According to DFT-r2SCAN, Ca₂Pd₃GaAl₄ (P4̄m2) has a bare Drude plasma energy of 5.18 eV, a minimum principal-axis bare plasma energy ħω_p,min of 3.52 eV, a lowest-energy plasmon of 13.34 eV, a negative of the ratio of the real to the imaginary part of the permittivity at 633 nm of 1.1, a total solar absorptance of an opaque surface of 27 % and a VLT (10 nm film) of 33 %. According to r²SCAN+rVV10, KGdHgS₃ (Cmcm) has a Néel temperature of 2.5 K, a magnetic transition temperature from mean-field theory (MFT) of 7.0 K, a Curie–Weiss temperature of -7.9 K, a total magnon bandwidth W_mag of 0.52 meV and a maximum magnon velocity v_max of 0.27 km s⁻¹. At the r²SCAN with hybrid band edges level, amorphous La0.7B0.3O1.09N0.27 on 4H-SiC (remark: a learned potential made the glass) shows a valence band offset (barrier for holes from 4H-SiC into La₀.₇B₀.₃O₁.₀₉N₀.₂₇) of 0.976 eV. According to DFT-r2SCAN, Sr₂Pd₄ZnAs₃ (P4̄m2) has a shear modulus G of 29.0 GPa, an E of 78.9 GPa, a Poisson's ratio σ of 0.36, a density ρ of 7.52 g/cm3, an inverse volume compressibility of 93.0 GPa and a universal anisotropy index (5G_V/GR + KV/KR − 6) of 0.77. According to DFT-r2SCAN, Ca₂Os₂O₇ (C2) has a mean atomic volume of 12 Å^3/atom. When Ca2Os2O7 (Imma) is measured, the volume is 12.22 Å³/atom (diffraction). According to DFT-r2SCAN, NdC6N9 (Cmcm) has a mean atomic volume of 15 Å^3/atom. As measured, it has a volume of 14.31 Å³/atom (diffraction). At the DFT-r2SCAN level, NaCaIrH₆ (P4/nmm) (under biaxial strain of -0.8% in the (001) plane) shows a strain energy Es of 0.492 meV/atom and a mean in-plane normal stress in the tension-positive convention of -0.765 GPa. At the DFT-r2SCAN level, CuAl2CrTi2S8 (Cm) shows a root-mean-square displacement of Cu along one axis at 0 K of 0.047 Å, a root-mean-square displacement of Al along one axis at 0 K of 0.052 Å, a root-mean-square displacement of Cr along one axis at 0 K of 0.042 Å, a root-mean-square displacement of Ti along one axis at 0 K of 0.045 Å and a root-mean-square displacement of S along one axis at 0 K of 0.048 Å.